According to r²SCAN, RuSc₂Zr in Imm2 has a shear elastic modulus of 54.6 GPa, a Young's modulus E of 137 GPa, a Poisson's ratio of 0.25, a theoretical density of 5.76 g/cc, a hydrostatic bulk modulus of 91.8 GPa and an A^U of 0.16. At the r²SCAN level, Zr6RuRh in I4/mmm shows a shear elastic modulus of 49.4 GPa, a Young's modulus E of 130 GPa, a Poisson's ratio of 0.32, a theoretical density of 7.73 g/cc, a hydrostatic bulk modulus of 121 GPa and an A^U of 0.20. At the r²SCAN level, Pd₃Zn₇ in C2/m shows a shear elastic modulus of 37.3 GPa, a Young's modulus E of 102 GPa, a Poisson's ratio of 0.37, a theoretical density of 9.25 g/cc, a hydrostatic bulk modulus of 133 GPa and an A^U of 3.5. At the r²SCAN level, ytterbium (Yb) in Fm3̄m shows a shear elastic modulus of 11.4 GPa, a Young's modulus E of 29.0 GPa, a Poisson's ratio of 0.27, a theoretical density of 8.18 g/cc, a hydrostatic bulk modulus of 21.0 GPa and an A^U of 11. As measured, it has a shear modulus of 9.9 GPa (fcc), a Young's modulus of 23.9 GPa (fcc, 298 K), a Poisson's ratio of 0.207 (polycrystal, 295 K), a density of 6.97 g/cm³ and a bulk modulus of 13.3 GPa (298 K, isothermal). At the r²SCAN level, Cu₂PSbSr₂ in P6̄m2 shows a shear elastic modulus of 38.0 GPa, a Young's modulus E of 94.4 GPa, a Poisson's ratio of 0.24, a theoretical density of 5.36 g/cc, a hydrostatic bulk modulus of 59.1 GPa and an A^U of 0.19. According to r²SCAN, PtSr₂Zn in P2₁/m has a shear elastic modulus of 18.4 GPa, a Young's modulus E of 47.3 GPa, a Poisson's ratio of 0.29, a theoretical density of 6.32 g/cc, a hydrostatic bulk modulus of 37.1 GPa and an A^U of 0.26. At the r2SCAN+rVV10 level, Bi₄Cl₂₁Sb₃ in R3 shows a shear elastic modulus of 6 GPa and a Young's modulus E of 17 GPa. According to r²SCAN, Au₂Nb₄Ta₃ in C2/m has a shear elastic modulus of 63.3 GPa, a Young's modulus E of 171 GPa, a Poisson's ratio of 0.35, a theoretical density of 13.6 g/cc, a hydrostatic bulk modulus of 193 GPa and an A^U of 0.42. At the r2SCAN+rVV10 level, K₂MgSb₂Sr in Pmc2₁ shows a shear elastic modulus of 16 GPa and a Young's modulus E of 40 GPa. According to r²SCAN, Al₂Ba₃Ge₂ in Immm has a shear elastic modulus of 22.6 GPa, a Young's modulus E of 56.2 GPa, a Poisson's ratio of 0.24, a theoretical density of 4.51 g/cc, a hydrostatic bulk modulus of 36.0 GPa and an A^U of 0.69. At the r2SCAN+U+rVV10 level, Tl4Ni7(PO4)6 in Cm shows a shear elastic modulus of 50 GPa and a Young's modulus E of 130 GPa. At the r²SCAN level, LaMg5Sn2 in Immm shows a shear elastic modulus of 22.8 GPa, a Young's modulus E of 59.0 GPa, a Poisson's ratio of 0.29, a theoretical density of 4.01 g/cc, a hydrostatic bulk modulus of 47.0 GPa and an A^U of 3.5. According to r2SCAN+rVV10, Ge₅Te₂ in P3̄m1 has a shear elastic modulus of 27 GPa and a Young's modulus E of 70 GPa. According to r²SCAN, VCo3Ni4 in I4/mmm has a shear elastic modulus of 100 GPa and a Young's modulus E of 259 GPa. At the r2SCAN+rVV10 level, C10H6CuN4NiS4 in P42/mmc shows a shear elastic modulus of 7.7 GPa, a Young's modulus E of 21.2 GPa, a Poisson's ratio of 0.37, a theoretical density of 1.94 g/cc, a hydrostatic bulk modulus of 24.2 GPa and an A^U of 12. According to r2SCAN+rVV10, C13H14Cl2CoN2 in Imm2 has a shear elastic modulus of 9.1 GPa, a Young's modulus E of 22.9 GPa, a Poisson's ratio of 0.26, a theoretical density of 1.75 g/cc, a hydrostatic bulk modulus of 15.2 GPa and an A^U of 0.69. According to r²SCAN, Mg₅O₆Zn in C2/m has a shear elastic modulus of 122 GPa, a Young's modulus E of 295 GPa, a Poisson's ratio of 0.21, a theoretical density of 4.18 g/cc, a hydrostatic bulk modulus of 171 GPa and an A^U of 0.23. According to r2SCAN+rVV10, CrMoS4 in P-6m2 has a shear elastic modulus of 29.4 GPa, a Young's modulus E of 73.3 GPa, a Poisson's ratio of 0.25, a theoretical density of 4.33 g/cc, a hydrostatic bulk modulus of 33.5 GPa and an A^U of 8.2. At the r²SCAN level, tantalum hemicarbide (Ta₂C) in Pnma shows a shear elastic modulus of 159 GPa, a Young's modulus E of 400 GPa, a Poisson's ratio of 0.26, a theoretical density of 15 g/cc, a hydrostatic bulk modulus of 274 GPa and an A^U of 0.14. In the lab, Ta2C (phase not stated) shows a density of 15.1 g/cm³ (298 K, specific gravity relative to water). At the r²SCAN level, PtTiV₂ in Ama2 shows a shear elastic modulus of 103 GPa, a Young's modulus E of 262 GPa, a Poisson's ratio of 0.27, a theoretical density of 9.95 g/cc and a hydrostatic bulk modulus of 188 GPa. At the r²SCAN level, Y4FeAu in C2/c shows a shear elastic modulus of 13.5 GPa, a Young's modulus E of 37.0 GPa, a Poisson's ratio of 0.37, a theoretical density of 6.34 g/cc, a hydrostatic bulk modulus of 45.8 GPa and an A^U of 8.8. At the r2SCAN+rVV10 level, AgSn₂Te₃ in Immm shows a shear elastic modulus of 22.1 GPa, a Young's modulus E of 58.5 GPa, a Poisson's ratio of 0.32, a theoretical density of 7.04 g/cc, a hydrostatic bulk modulus of 54.3 GPa and an A^U of 0.97. At the r²SCAN level, CaIn₂ in P6₃/mmc shows a shear elastic modulus of 34 GPa and a Young's modulus E of 81 GPa. According to r²SCAN, CaFPRu in P4/nmm has a shear elastic modulus of 49.2 GPa, a Young's modulus E of 127 GPa, a Poisson's ratio of 0.29, a theoretical density of 5.02 g/cc, a hydrostatic bulk modulus of 93.5 GPa and an A^U of 0.98. According to r2SCAN+rVV10, Ca(BC₄N₄)₂·3H₂O in P1̄ has a shear elastic modulus of 6.9 GPa, a Young's modulus E of 16.3 GPa, a Poisson's ratio of 0.17, a theoretical density of 1.42 g/cc, a hydrostatic bulk modulus of 7.3 GPa and an A^U of 2.1. At the r²SCAN level, C₂Ga₂NbZr₃ in P3m1 shows a shear elastic modulus of 96.8 GPa, a Young's modulus E of 238 GPa, a Poisson's ratio of 0.23, a theoretical density of 6.75 g/cc, a hydrostatic bulk modulus of 146 GPa and an A^U of 0.08. According to r²SCAN, GaPt₉Ti₂ in P4/mmm has a shear elastic modulus of 99.5 GPa, a Young's modulus E of 263 GPa, a Poisson's ratio of 0.32, a theoretical density of 17.7 g/cc, a hydrostatic bulk modulus of 250 GPa and an A^U of 0.23. According to r²SCAN, Co₂Dy₃Ge₄ in C2/m has a shear elastic modulus of 61.1 GPa, a Young's modulus E of 152 GPa, a Poisson's ratio of 0.25, a theoretical density of 8.87 g/cc, a hydrostatic bulk modulus of 99.7 GPa and an A^U of 0.52. At the r²SCAN level, B₂C₂Y in P4/mbm shows a shear elastic modulus of 131 GPa, a Young's modulus E of 318 GPa, a Poisson's ratio of 0.21, a theoretical density of 4.39 g/cc, a hydrostatic bulk modulus of 162 GPa and an A^U of 0.99. In the lab, it shows a shear modulus of 87 GPa (polycrystal), a Young's modulus of 207 GPa (polycrystal) and a bulk modulus of 116 GPa (polycrystal). At the r²SCAN level, Bi₂Hf₃VZr₃ in P6̄2m shows a shear elastic modulus of 47.1 GPa, a Young's modulus E of 123 GPa, a Poisson's ratio of 0.30, a theoretical density of 10.5 g/cc, a hydrostatic bulk modulus of 102 GPa and an A^U of 0.80. At the r²SCAN level, AsSe₄Y₅ in Immm shows a shear elastic modulus of 42.1 GPa, a Young's modulus E of 108 GPa, a Poisson's ratio of 0.28, a theoretical density of 5.77 g/cc, a hydrostatic bulk modulus of 83.6 GPa and an A^U of 2.3. At the r²SCAN level, ThOS in P4/nmm shows a shear elastic modulus of 68.3 GPa, a Young's modulus E of 177 GPa, a Poisson's ratio of 0.29, a theoretical density of 8.68 g/cc, a hydrostatic bulk modulus of 143 GPa and an A^U of 0.16. As measured, ThOS (P4/nmm) has a density of 8.78 g/cm³ (tetragonal) and a bulk modulus of 201 GPa.